We ran r²SCAN, harmonic on TlLi2 in Cmcm, No. 63 and found that its lowest optical phonon at Γ (negative if imaginary) by r2SCAN is 34 cm⁻¹, its highest phonon at Γ without the LO shift by r2SCAN is 348 cm⁻¹, its lowest phonon among the waves that double the cell (negative if imaginary) by r2SCAN is 31 cm⁻¹, its most imaginary phonon (negative, or 0 if there is none) by r2SCAN is 0 cm⁻¹, its top of the phonon spectrum by r2SCAN is 357 cm⁻¹ and its mean phonon frequency by r2SCAN is 196 cm⁻¹.
We ran DFT (r2SCAN) on Ru2Ca2Si in Immm, No. 71 and found that its formation energy is -0.3 eV/atom.
When Al2Ac2I in P6_3/mmc, No. 194 is calculated with DFT (r2SCAN), the resistivity at 300 K of a square wire 8 nm wide in r2SCAN is 39.5 μΩ cm.
We ran r²SCAN+rVV10 on Cs3Pt2Ge2Cl in Pmmn and found that its formation energy is -0.9 eV/atom.
When CsNaZrO3 in Cmcm is calculated with r²SCAN+rVV10, the density is 4.73 g/cm³, the energy above competing phases is 34 meV/atom and the cohesive energy is 5.49 eV/atom.
We ran DFT (r2SCAN) on Al3ScN4 in Pmn2_1, No. 31 and found that its volume is 11 Å³/atom.
We ran DFT (PBEsol) on VHfB2 in P4/mmm, No. 123 and found that its elastic Debye temperature is 530.9 K.
We ran r²SCAN+D3(BJ) on a sheet of Ti2Te2P in R-3m (2 layers) and found that its cleavage energy is 0.4 J/m2.
We ran hybrid DFT (HSE06) on ZrGeO3 in R-3, No. 148 and found that its computed least direct gap is 3.86 eV.
We ran PET-OMAD-S (machine-learned potential) on ZrHfC2 in P4/mmm and found that its formation energy is -1.0 eV/atom.
When C6H3N2Br5 in P1 is calculated with r²SCAN+D4, the computed band gap is 2.3 eV.
When SnSi4C5 in R3m, No. 160 (+3% [11-20] uniaxial strain) is calculated with DFT (PBEsol), the mean electron effective mass is 0.38 m_e.
When an ultrathin sheet of Zr2Hf2S5Se3 in Cm, No. 8 (layer number N = 1) is calculated with PBE+D3(BJ), the cleavage energy is 0.4 J/m2.
When LiMgPdSn-type CoFeMnSi is calculated with DFT (r2SCAN), the net magnetic moment is 1.0 μB/atom. As measured, CoFeMnSi (F-43m) has a saturation moment per atom of 1.012 μB (5 K, SQUID magnetometry).
We ran DFT (r2SCAN) on AgGaO2 in Pna21 (temperature: 300) and found that its lattice thermal conductivity in its best direction at 300 K by the Boltzmann equation in r2SCAN is 1.06 W/(m K), its lattice thermal conductivity in its worst direction at 300 K by the Boltzmann equation in r2SCAN is 0.74 W/(m K), its ratio of the best direction's lattice thermal conductivity to the worst's at 300 K by the Boltzmann equation in r2SCAN is 1.43, its mean lattice thermal conductivity with one isotope of each element at 300 K by the Boltzmann equation in r2SCAN is 0.90 W/(m K), its mean width of the phonons, as a share of their frequency, in r2SCAN at 300 K is 6.5 % and its share of the lattice thermal conductivity that is tunnelling between modes in r2SCAN at 300 K is 37 %.
We ran r²SCAN+rVV10 on AgRuF7 in C2/c and found that its volume is 15 Å³/atom. As measured, AgRuF7 (P21/c) has a volume of 14.41 Å³/atom (diffraction).